Computed values

RbKVSe2S (space group C2/m) was studied in r2SCAN+rVV10 shifted to the HSE06 gap, where its long-wavelength refractive index equals 2.18, its electronic contribution to the dielectric constant equals 4.74, its refractive index at a wavelength of 589 nm equals 2.43, its Δn (long-wavelength limit) equals 0.332, its optical anisotropy Δn (589 nm) equals 0.606 and its E_onset (direct absorption, α = 1/μm) equals 2.14 eV. ScNb5C3 (space group C2/m) was studied in DFT-r2SCAN, where its EFG tensor eigenvalue V_zz for Sc equals 5.73 ×10²¹ V/m², its η_Q(Sc) equals 0.70, its Sc NQCC (absolute value) equals 30.5 MHz and its position of the highest-frequency peak in the scandium NQR spectrum equals 6.19 MHz. NaCuI2 (space group P3m1) was studied in DFT-r2SCAN, where its formation energy per atom equals -0.77 eV per atom. LaRe2Si2 (space group Imma) was studied in DFT-r2SCAN, where its colour parameter L* equals 76, its CIELAB red-green coordinate a* equals -1, its CIELAB b* (+ yellow, − blue) equals -1 and its CIELAB chroma C* equals 1. Within r2SCAN, against HSE06's band edges, a Li-for-Zn substitution (Li_{Zn}) in Zn2AlVN4 (space group Pc) is found to have an acceptor ionization energy of 0.33 eV and a deepest defect level measured from the nearest band edge of 0.33 eV. β-arsenic tritelluride (space group R-3m) was studied in DFT-HSE06, where its calculated smallest valence-to-conduction band separation at the same k-point equals 0.56 eV, its calculated energy gap including spin-orbit interaction equals 0.40 eV and its calculated SOC-corrected minimum direct gap equals 0.42 eV. As measured, As2Te3 (C2/m) has a band gap of 1.0 eV (298 K). As measured, As2Te3 (monoclinic, C2/m) has a band gap of 1.0 eV (0 K). Within DFT-r2SCAN, NaPbAlF6 (space group P-31c) is found to have an electron effective mass m* of 0.82 m_e. FeIrZn (space group Cmcm) was studied in DFT-r2SCAN, where its N(E_F) with SOC equals 0.49 per eV per atom and its E_coh (SOC) equals 4.33 eV per atom. Within r2SCAN+rVV10 with HSE06 band edges, interstitial Mo in 3R-MoSe2 (space group R3m) is found to have a number of unpaired electrons (q = +3) of 3, a number of unpaired electrons (q = +1) of 1 and a number of unpaired electrons (q = 0) of 0.00. Within DFT-r2SCAN, Pb3Sn3S4Se2 (space group P3m1) (+2% uniaxial strain along [0001]) is found to have a frequency of the lowest Γ-point optical mode (negative values denote imaginary frequencies) of 23.00 cm^-1. LaRhF6 (space group Fm-3m) was studied in DFT-r2SCAN, where its shear modulus of elasticity equals 28.7 GPa, its E equals 77.2 GPa, its lateral contraction ratio ν equals 0.35, its density ρ equals 3.73 g/cm^3, its bulk modulus under hydrostatic loading equals 83.5 GPa and its universal anisotropic index equals 10. yttrium oxynitrate (space group Pcca) was studied in r2SCAN+rVV10, where its elastic tensor component C11 equals 180 GPa, its elastic tensor component C12 equals 37.0 GPa, its elastic tensor component C13 equals 44.9 GPa, its elastic tensor component C22 equals 66.7 GPa, its elastic tensor component C23 equals 35.0 GPa and its elastic tensor component C33 equals 178 GPa. A Sb-for-Ge substitution (Sb_{Ge}) in thortveitite-type scandium pyrogermanate was studied in r2SCAN with HSE06 band edges (remark: The perfect crystal gains by a distortion that a defect or a carrier set off in another calculation, so it is probably unstable at 0 K, and these numbers are for the undistorted form), where its trap level E_t − E_v (+/-) equals 3.68 eV and its trap depth E_c − E_t (+/-) equals 2.65 eV. titanium(III) oxide (space group P-1) was studied in r2SCAN+U shifted to the HSE06 gap, where its calculated onset energy in excess of the band gap E_g equals 0.07 eV, its E_onset (direct absorption, α = 10/μm) equals 2.07 eV, its direct optical absorption coefficient α at λ = 589 nm equals 12 per μm and its theoretical maximum power conversion efficiency of a 0.5 μm thick solar cell from direct absorption equals 26.7 %. Ba3Zn2As2P2 (space group C2/m) was studied in r2SCAN+rVV10, where its ω_p equals 1.04 eV, its √⟨v_F²⟩ equals 3.46 ×10⁵ m/s, its ρ_0λ product equals 169 ×10⁻¹⁶ Ω m², its smallest principal plasma frequency equals 0.21 eV, its largest principal value of ω_p equals 1.29 eV and its best-axis ρλ equals 111 ×10⁻¹⁶ Ω m². UIBr6 (space group C2/m) was studied in r2SCAN+rVV10, where its formation energy relative to the convex hull equals 35 meV/atom, its atomization energy per atom equals 3.08 eV per atom, its density ρ equals 4.46 g/cm^3 and its ΔE_f with SOC equals -1.051 eV per atom. Sc4MgPtCu2 (space group R-3m) was studied in DFT-r2SCAN, where its average Bader charge of Sc equals 1.44 e, its average Bader charge of Mg equals 1.12 e, its average Bader charge of Pt equals -2.52 e and its average Bader charge of Cu equals -2.18 e. SrZnBiH (space group P3m1) was studied in HSEsol, where its calculated E_g (direct) equals 1.155 eV. Within r2SCAN + spin-orbit coupling, AlSiS (space group R-3m) (remark: The undoped crystal's own electrons and holes change the coefficient by 10 μV/K or more up to 10¹⁸ per cm³ at 900 K, and the second set's often at heavier doping and lower temperature too. Those values hang on the gap, and on giving electrons and holes the same relaxation time. r2SCAN usually makes a gap too narrow. HSE06 gives these bands a gap of 1.47 eV) is found to have an intrinsic electrical conductivity in the a direction divided by the relaxation time at 600 K of 0.00033 ×10¹⁸ per Ω m s, an intrinsic electrical conductivity in the a direction divided by the relaxation time at 900 K of 0.020 ×10¹⁸ per Ω m s, a relaxation-time-normalized electrical conductivity of the undoped crystal parallel to the c axis at 600 K of 9.3e-05 ×10¹⁸ per Ω m s and a relaxation-time-normalized electrical conductivity of the undoped crystal parallel to the c axis at 900 K of 0.0056 ×10¹⁸ per Ω m s. Within DFT-r2SCAN, Mg6AuIn2 (space group P-62m) is found to have a shear modulus of elasticity of 24.3 GPa, an E of 62.9 GPa, a lateral contraction ratio ν of 0.29, a density ρ of 4.91 g/cm^3, a bulk modulus under hydrostatic loading of 49.5 GPa and a universal anisotropic index of 0.56. Within r2SCAN+rVV10, amorphous 65HfO2·35BaO (remark: a learned potential made the glass) is found to have a density ρ of 7.74 g/cm^3. Within DFT-PBEsol, wurtzite zinc telluride (sheared by +2.25% between the [1-100] and [11-20] axes) is found to have a calculated band gap of 1.21 eV. Experiment gives ZnTe (P63mc) a band gap of 2.3 eV (nanostructure, micro-photoluminescence of single nanowires at room temperature). TaV2Pd8 (space group C2/m) was studied in DFT-r2SCAN, where its electronic DOS at the Fermi energy equals 0.74 per eV per atom. Within rVV10, NaMgF3 (space group Pnma) is found to have a formation energy per atom of -3.41 eV per atom. In experiments on it, the formation enthalpy is -1702 kJ/mol (powder, 298 K, precipitation calorimetry). HfIrRhIn (space group I-4m2) was studied in MACE-MPA-0 (machine-learned potential), where its frequency of the lowest Γ-point optical mode (negative values denote imaginary frequencies) equals 100.4 cm^-1. Within r2SCAN+U, Sr3Co2O7 (space group I4/mmm) is found to have a logarithmic volume derivative of the magnetic moment of 0.27 and a bulk modulus under hydrostatic loading of 131 GPa. NiAs-type barium oxide (space group P6_3/mmc) ((11-20) biaxial strain, ε = -2%) was studied in rigid-ion Morse (force field), where its total energy per atom referenced to zero strain equals 5.033 meV/atom and its average in-plane stress (tensile positive) equals -1.906 GPa. Within DFT-r2SCAN, Ba2MgAg4Ga3 (space group P-4m2) is found to have an absorptive part of the interband relative permittivity at 3 eV of 6.1 and an absorptive part of the interband relative permittivity at 5 eV of 4.5. Within OFR2, chalcopyrite cadmium tin arsenide is found to have a C33 of 78.3 GPa, a C44 of 33.9 GPa and a C66 of 33.4 GPa. Within DFT-r2SCAN, LiMoRuGa (space group F-43m) is found to have a calculated band gap of 0.00 eV. Within DFT-HSE06, a Hf-for-Ga substitution (Hf_{Ga}) in a-Ga40O60 (remark: this method failed its lab check; a learned potential made the glass; the carrier often lies away from the defect; often metastable) is found to have a standard deviation of the thermodynamic transition level ε(+1/-1) with respect to the VBM, over sites of 0.20 eV. C8H12IN3 (space group P-1) was studied in DFT-HSE06, where its calculated band gap equals 4.46 eV.